Measured properties

Measurements on Li6PS5Cl (cubic argyrodite, F-43m, 52 atoms per cell, powder, XRD) yield a conventional cell volume of 958.3 Å³.
By experiment, one obtains for Li2CuP (P-3m1, Z = 2, diffraction) a conventional cell volume of 109.4 Å³.
By experiment, one obtains for Bi2ZnSr (D023, I4/mmm, Z = 4) a conventional cell volume of 472.8 Å³.
Measurements on GaPt3 (P4/mbm, 16 atoms per cell, polycrystal) yield a conventional cell volume of 236.1 Å³.
Measurements on N2Se2SCl (Pbca, 48 atoms per cell, 120 K, diffraction) yield a conventional cell volume of 1023 Å³.
By experiment, one obtains for HfSiPd (Pnma, Z = 4, diffraction) a conventional cell volume of 192.5 Å³.
Measurements on Sm3S4 (Th3P4 type, I-43d, Z = 4) yield a conventional cell volume of 624.4 Å³.
By experiment, one obtains for C6H9O4N (P212121, 80 atoms per cell, 190 K, diffraction) a conventional cell volume of 676.1 Å³.